DFT results

We ran r²SCAN on CaFe₂P₂ [I4/mmm] and found that its largest sphere-integrated spin magnetisation is 2.21 μB.

When CsCo2Se3 [Cmcm] is calculated with r²SCAN+rVV10, the largest sphere-integrated spin magnetisation is 2.16 μB and the ΔE (lowest non-altermagnetic order minus lowest altermagnetic order) is -43 meV per magnetic atom.

We ran r²SCAN+rVV10 on UBr₂Cl₂ [C2/m] and found that its largest sphere-integrated spin magnetisation is 1.92 μB.

When RbMnP [P4/nmm] is calculated with r²SCAN+rVV10, the largest sphere-integrated spin magnetisation is 3.91 μB. Experiment gives it an ordered moment of 3.87 μB (powder, for Mn, 12.5 K, neutron diffraction).

We ran r²SCAN on V3CrAl2 [Cmmm] and found that its largest sphere-integrated spin magnetisation is 2.46 μB.

When LiCo(SO₄)F [P1̄] is calculated with r²SCAN+U, the largest sphere-integrated spin magnetisation is 2.62 μB.

We ran r²SCAN on VCrP₂ [P3̄m1] and found that its largest sphere-integrated spin magnetisation is 2.41 μB.

We ran r²SCAN on In2IrO6 [P42/mnm] and found that its largest sphere-integrated spin magnetisation is 0.38 μB and its ΔE (lowest non-altermagnetic order minus lowest altermagnetic order) is -29 meV per magnetic atom.